DFT results

1. HfTiN2 (P-6m2): LDA volume 10.1 A^3/atom
2. orthorhombic K<sub>2</sub>PtAs<sub>2</sub> (Cmcm): optB86b-vdW volume 27.0 A^3/atom
3. Ti2Fe2Co2InSn (R-3m): r²SCAN volume 14.2 A^3/atom
4. Li3Sn (R-3m): r²SCAN volume 17.9 A^3/atom
5. CsSnIBr2 (P4/mbm): r²SCAN volume 41.4 A^3/atom
6. rhombohedral TaSiGe<sub>2</sub> (R3m): GGA-PBEsol volume 22.6 A^3/atom
7. tetragonal lanthanum sulfide bromide (P4/nmm): GGA-PBE volume 29.0 A^3/atom
8. tetragonal strontium carbide (I4/mmm): GGA-PBE volume 19.2 A^3/atom; vs experiment: volume = 19.09 Å³/atom (diffraction)
9. orthorhombic MoCoNi (Pnma): GGA-PBEsol volume 11.8 A^3/atom
10. Li2ScAl (I4/mmm): r²SCAN volume 17.2 A^3/atom
11. tetragonal K<sub>2</sub>Cd(N<sub>3</sub>)<sub>4</sub> (I-42m): r²SCAN volume 30.0 A^3/atom
12. hexagonal CsAu<sub>2</sub> (P6/mmm): PBE+D3 volume 33.6 A^3/atom
13. trigonal GaAl<sub>2</sub>N<sub>3</sub> (P-3m1): GGA-PBEsol volume 8.7 A^3/atom
14. orthorhombic gold(I) bromide (Cmcm): r²SCAN+D4 volume 29.2 A^3/atom; vs experiment: AuBr (I41/amd): volume = 27.85 Å³/atom (diffraction)
15. SrPtSb-type BaPtAs: r²SCAN+rVV10 volume 25.6 A^3/atom
16. rhombohedral ordered Mg<sub>0.5</sub>Zn<sub>0.5</sub>O (R-3m), (11-20) biaxial strain, ε = -1.5%: rigid-ion Morse (force field) volume 9.1 A^3/atom
17. rhombohedral silicon disulfide (R3): r²SCAN volume 24.7 A^3/atom; vs experiment: SiS2 (I-42d): volume = 21.34 Å³/atom (diffraction)
18. zinc-blende manganese(II) oxide: r²SCAN+U volume 13.2 A^3/atom; vs experiment: MnO (Fm-3m): volume = 10.97 Å³/atom (diffraction)
19. LaWC2 (Cmcm): r²SCAN volume 16.2 A^3/atom
20. hexagonal strontium oxide (P6<sub>3</sub>/mmc): optB86b-vdW volume 17.1 A^3/atom; vs experiment: SrO (Fm-3m): volume = 14.99 Å³/atom (diffraction)
21. Li2MgSi (F-43m): r²SCAN volume 16.1 A^3/atom
22. tetragonal BaCu<sub>2</sub>P<sub>2</sub> (I4/mmm): r²SCAN volume 19.3 A^3/atom
23. tetragonal BaNi<sub>2</sub>Sn<sub>2</sub> (P4/nmm), ISPIN = 1: r²SCAN volume 22.2 A^3/atom
24. tetragonal YBiO<sub>2</sub>Cl<sub>2</sub> (P4/nmm): r²SCAN+D4 volume 17.7 A^3/atom